First-principles data

compound & space group & system & method & remark & result & experiment \\
\hline
TaTiU$_2$N$_6$ & C2/m, #12 & - & r²SCAN & - & density 11.30 g/cm³; cohesive energy 6.75 eV/atom; states at Fermi level 0.36 per eV per atom & - \\
Be$_2$P$_2$Se$_6$ & R$\bar{3}$, #148 & - & r2SCAN+rVV10 & - & mean electron effective mass 0.48 electron masses & - \\
InGaBP$_3$ & P3m1, #156 & - & PET-OMAD-S (machine-learned potential) & - & bulk modulus 85 GPa & - \\
Na$_2$NO$_4$H & Cm, #8 & - & r2SCAN+rVV10 & - & volume 11.7 Å³ per atom & - \\
O3-RhNaO$_2$ & - & (0001)-plane biaxial strain: -3% & GGA-PBEsol & - & lattice constant a 3.028 Å; lattice constant c 15.68 Å; density 6.316 g/cm³; mean distance to the nearest neighbour 2.117 Å; shortest distance from O to its first shell of neighbours 2.043 Å; longest distance from O to its first shell of neighbours 2.043 Å & unstrained RhNaO2 (R-3m): a = 3.097, c = 15.527 Å (diffraction) \\
Si$_2$B$_3$O$_4$N$_3$ & P1, #1 & - & r²SCAN & - & electronic permittivity by r2SCAN 2.83 & - \\
CoCs$_3$Br$_5$ & I4/mcm, #140 & - & r2SCAN+U+rVV10 & - & density 4.19 g/cm³; energy above competing phases -2 meV/atom & - \\
CaF$_2$ (calcium fluoride) & Fm$\bar{3}$m, #225 & pressure: 8 GPa & GGA-PBEsol & - & volume 12.3 Å³ per atom & CaF2 (Fm-3m) at ambient pressure: volume 13.59 Å³/atom (298 K, diffraction) \\
Co2NiAgAl4 & Pmmm & - & SCAN & doubtful: it includes the strain energy of another functional's geometry & formation energy -0.53 eV per atom & - \\
GaInTeO$_6$ & P312, #149 & - & r2SCAN, with polar phonons by Feynman's polaron & - & mass of the electrons' large polaron 0.311 mₑ & - \\
RbCs$_2$Cl$_3$ & P$\bar{3}$m1, #164 & - & r²SCAN & - & electronic permittivity by r2SCAN 2.71 & - \\
FeNbAs & F$\bar{4}$3m, #216 & - & r²SCAN & - & density 8.18 g/cm³; energy above competing phases 79 meV/atom; cohesive energy 5.10 eV/atom & - \\
Li$_5$NBr$_2$ & Immm, #71 & - & r2SCAN+rVV10 & - & formation energy -1.12 eV per atom & - \\
zinc aluminate spinel & - & ε_[001] = +0.8%, uniaxial & GGA-PBEsol & - & density 4.575 g/cm³; mean distance to the nearest neighbour 1.921 Å; shortest distance from O to its first shell of neighbours 1.917 Å; longest distance from O to its first shell of neighbours 1.951 Å; mean transverse strain -0.280 % & unstrained ZnAl2O4 (spinel, Fd-3m): density 4.58 g/cm³ \\
rhombohedral boron nitride & - & isolated sheet, 1 monolayer & vdW-DF-C09 & - & cleavage energy 0.61 J/m² & - \\
Al$_2$CuTi & P4/mmm, #123 & - & PW91 & - & density of states within about 0.2 eV of the Fermi level 0.468 states/eV per atom; mean Fermi velocity 4.548 10⁵ m/s & - \\
antifluorite lithia & - & (001)-plane biaxial strain: -1% & GLLB-SC & - & theoretical band gap 9.25 eV & unstrained Li2O (Fm-3m): band gap 8.0 eV \\
AgCu3TiS4 & P-43m & - & GGA-PBE & - & volume 19.1 Å³ per atom & - \\
Zn$_3$YN$_3$ & P6$_3$/mmc, #194 & - & HSE06 & - & volume 12.3 Å³ per atom & - \\
Ce2U5O13 & P1 & - & r2SCAN+U & - & largest atomic moment 1.69 μB; magnetisation 0.47 T; lead of parallel spins over the best other order 1 meV per magnetic atom & - \\
NiPdPtCo & P4mm, #99 & - & EAM (force field) & without LO-TO splitting & highest zone-center phonon frequency 253 cm⁻¹ & - \\
LaB$_6$ (lanthanum hexaboride) & Pm$\bar{3}$m, #221 & pressure: 2.5 GPa & r²SCAN & - & resistivity at 300 K 6.7 μΩ cm & LaB6 (Pm-3m) at ambient pressure: resistivity 15 μΩ cm (300 K) \\
Sm2NbN3 & P-3m1 & - & GGA-PBE & - & bulk modulus 192 GPa & - \\
CoCuBr$_4$ & P$\bar{4}$2c, #112 & - & r2SCAN+rVV10 & - & theoretical least direct gap 0.14 eV & - \\
MgCs$_2$Se$_2$ & Ibam, #72 & - & r²SCAN & - & formation energy -1.49 eV per atom & - \\
Co2Cu & I4/mmm & - & SevenNet-l3i5 (machine-learned potential) & - & formation energy 0.04 eV per atom & - \\
K2MgSiS4 & C2 & - & HSEsol & - & theoretical band gap 4.00 eV & - \\
Na (sodium) & Im$\bar{3}$m, #229 & pressure: 2 GPa & GGA-PBEsol & - & bulk modulus 15 GPa & Na (bcc, Im-3m) at ambient pressure: bulk modulus 6.61 GPa (single crystal, from stiffness constants) \\
Ti$_4$CN$_3$ & P4/mmm, #123 & - & GGA-PBEsol & - & bulk modulus 293 GPa & - \\
YGeSbO$_6$ & P312, #149 & carriers: electrons & a calculation of masses (PBEsol's bands fitted to HSE06's, without spin-orbit coupling) & - & electron mass in HSE06, in the lightest direction 0.39 mₑ; electron mass in HSE06, in the heaviest direction 0.49 mₑ; density-of-states mass of the electrons in HSE06 0.41 mₑ; assured density-of-states mass of the electrons in HSE06 0.41 mₑ; complexity factor of the electrons in HSE06 1.0; assured complexity factor of the electrons in HSE06 1.0 & - \\
antifluorite lithium sulphide & - & pressure: 15 GPa & HSE06@PBE & - & theoretical smallest direct gap 6.255 eV & - \\
Ni$_2$LuCaAs$_2$ & P6$_3$/mmc, #194 & - & r²SCAN & - & net magnetic moment 0.00 μB per atom & - \\